DFT results

## Ga2S2Se (Imm2)
r2SCAN results
remark: without LO-TO splitting
highest phonon wavenumber at q = 0 (without LO–TO splitting): 340 1/cm

## BaRh2Si2 (I4/mmm)
HSE06 results
calculated E_g: 0.0 eV

## tellurium dioxide (C2/c)
PET-OMat-S+D3(BJ) (machine-learned potential) results
lowest zone-centre optic mode frequency (negative when imaginary): 111.8 1/cm

## Y6AgGa5 (Cmmm)
r2SCAN results
L*: 81
CIELAB a*: 1
b*: 1
metric chroma C*_ab: 1

## CoNb3(PO4)6 (P1)
r2SCAN+U shifted to the HSE06 gap results
n (λ = 589 nm, E at 55° to c): 1.83
refractive index at 589 nm for light polarized at 40° to b: 1.84
principal refractive index at 589 nm (26° from a): 1.88

## Cd2ZnSe3, (110) film, about 8 Å thick ({21-30} on the underlying hexagonal axes)
HSE06 results
calculated E_g: 2.7 eV

## Sn7GeO16 (Immm)
r2SCAN results
mean atomic volume: 12 Å³/atom

## SrAl2Br8 (P2/c)
r2SCAN+rVV10 results
E above hull: 0.0 meV per atom
cohesive energy: 3.53 eV atom⁻¹
calculated density: 3.64 g/cm^3

## η-carbide-type Ti4Ir2O
r2SCAN results
shear modulus G: 92.2 GPa
E: 243 GPa
ν: 0.32
calculated density: 10 g/cm^3
bulk modulus (K): 221 GPa
universal anisotropy factor A_U: 0.14
measured: bulk modulus = 251.8 GPa

## corundum-type In2O3 (R-3c)
r2SCAN+rVV10 results
calculated density: 7.29 g/cm^3
ΔE vs. competing phases: 16 meV per atom
cohesive energy: 4.66 eV atom⁻¹
measured: density = 7.3115 g/cm³ (α, corundum); In2O3 (cubic, Ia-3): cohesive energy = 2152 kJ/mol (atomization energy at 0 K)

## KBePaS4 (P2_1/m)
r2SCAN + spin-orbit coupling results
r2SCAN+SOC band gap: 1.01 eV

## Sn3Zn3Se5Te (P3m1)
PBEsol results
formation energy: -0.3 eV atom⁻¹

## barium cadmium pyrophosphate (P-1)
r2SCAN results
elastic modulus c11: 153 GPa
elastic modulus c12: 54.1 GPa
elastic modulus c13: 46.3 GPa
elastic modulus c22: 125 GPa
elastic modulus c23: 40.7 GPa
elastic modulus c33: 116 GPa

## Na2BeSe2 (P-4m2)
r2SCAN results
mean atomic volume: 20 Å³/atom

## Nb3GaN (Cmcm)
r2SCAN results
bulk modulus B: 220 GPa

## La2O2S(01-11)/YCuS2(100) interface
r2SCAN+rVV10 with HSE06 band edges results
valence band offset ΔE_v (positive if lower in YCuS2): -1.25 eV
conduction band offset ΔE_c (positive if lower in YCuS2): 0.18 eV

## CuS2Cl (P2_1/c)
r2SCAN+rVV10 results
average atomic basin volume of copper from Bader analysis: 13.4 Å3
average atomic basin volume of sulfur from Bader analysis: 22.1 Å3
average atomic basin volume of chlorine from Bader analysis: 27.9 Å3

## film of a-SiO2 on InAs
r2SCAN results
remark: a learned potential made the glass; this method failed its lab check
volumetric mass density of the gate dielectric: 2.308 g/cm^3
insulator's high-frequency relative permittivity ε_∞: 2.179

## La8CO4N3 (R-3m)
r2SCAN results
L*: 38
CIELAB a*: 9
b*: -9
metric chroma C*_ab: 13

## Fe(110)/IrP3(110) interface
r2SCAN+rVV10 results
remark: this method failed a lab check: work of separation
work of interfacial separation: 3.52 J/m2

## Cs3Li2InSn3 (Pnma)
r2SCAN results
mean atomic volume: 44 Å³/atom

## Ru2HfSi (Fm-3m), Sb at the Si position (Sb_{Si})
r2SCAN with HSE06 band edges results
(1+/0) level relative to the valence band maximum: 0.84 eV
(1+/0) level's depth below the conduction band minimum: 0.00 eV

## RbMn4(PO4)3 (Pnnm)
HSE06 results
maximum absolute local magnetic moment on Mn (atomic-sphere integration): 4.24 Bohr magnetons

## TiNb3Cu2Al6 (R3m)
PBEsol results
calculated E_g: 0.0 eV

## CaAl2As2O7 (R32)
r2SCAN results
position of the strongest Raman peak: 469 1/cm
% of total integrated Raman intensity in the dominant peak: 22
scattering efficiency per unit path length and solid angle of the strongest Raman peak: 59 ×10⁻⁹ per cm per sr
Raman efficiency summed over all modes: 260 ×10⁻⁹ per cm per sr
directionally averaged high-frequency permittivity: 3.03

## Cd2ZnS3 (Imm2), missing Zn atom (v_{Zn}), growth conditions giving the lowest defect formation energy
r2SCAN with HSE06 band edges results
remark: further charges may be stable
ΔE_f(q = +4) with the Fermi energy at the VBM: 1.42 eV
ΔE_f(q = +3) with the Fermi energy at the VBM: 1.38 eV
ΔE_f(q = +2) with the Fermi energy at the VBM: 1.22 eV
ΔE_f(q = +1) with the Fermi energy at the VBM: 2.28 eV
ΔE_f(q = 0) with the Fermi energy at the VBM: 2.61 eV
ΔE_f(q = -1) with the Fermi energy at the VBM: 3.22 eV

## Ca3PtP2 (Pnma)
r2SCAN results
electron effective mass m_n* (density of states): 1.2 m₀
N_c at 300 K: 3.5e+19 cm^-3
CB1–CB2 separation: 0.00 eV
effective hole mass: 0.50 m₀
effective hole mass for density of states calculations: 2.1 m₀
effective valence band density of states (300 K): 7.6e+19 cm^-3

## RbRh(SeO4)2 (R-3)
r2SCAN results
Rb 4p PDOS per atom integrated over occupied states: 6.0
rubidium 4p band centre (filled states only, valence band top at zero): -9.15 eV
Rh 4d PDOS per atom integrated over occupied states: 7.2
rhodium 4d band centre (filled states only, valence band top at zero): -2.05 eV
Se 4p PDOS per atom integrated over occupied states: 1.4
selenium 4p band centre (filled states only, valence band top at zero): -6.70 eV

## Ag5Au4Al (P-1)
r2SCAN results
ω_p: 7.06 eV
rms band velocity at the Fermi level: 11.1 ×10⁵ m/s
ρλ: 11.4 ×10⁻¹⁶ Ω m²
ω_p,min: 6.53 eV
maximum plasma frequency: 7.70 eV
ρλ product along the best axis: 9.89 ×10⁻¹⁶ Ω m²

## Sc2V3Ge4 (P2_1/c)
r2SCAN results
Sc 3d PDOS per atom integrated over occupied states: 2.0
barycentre of the filled part of the Sc 3d band referenced to the Fermi energy: -2.11 eV
V 3d PDOS per atom integrated over occupied states: 4.0
barycentre of the filled part of the V 3d band referenced to the Fermi energy: -1.69 eV
Ge 4s PDOS per atom integrated over occupied states: 1.4
barycentre of the filled part of the Ge 4s band referenced to the Fermi energy: -9.25 eV

## KRh2SbP (I4mm), 121Sb Mössbauer spectrum
r2SCAN results
Sb Mössbauer shift δ (w.r.t. InSb): 0.16 mm/s
Mössbauer quadrupole coupling of antimony: 6.19 mm/s
EFG tensor eigenvalue V_zz for Sb: -14.1 ×10²¹ V/m²
quadrupole asymmetry parameter for antimony: 0.00

## Fe6GaAl (P4/mmm)
r2SCAN results
calculated E_g: 0.0 eV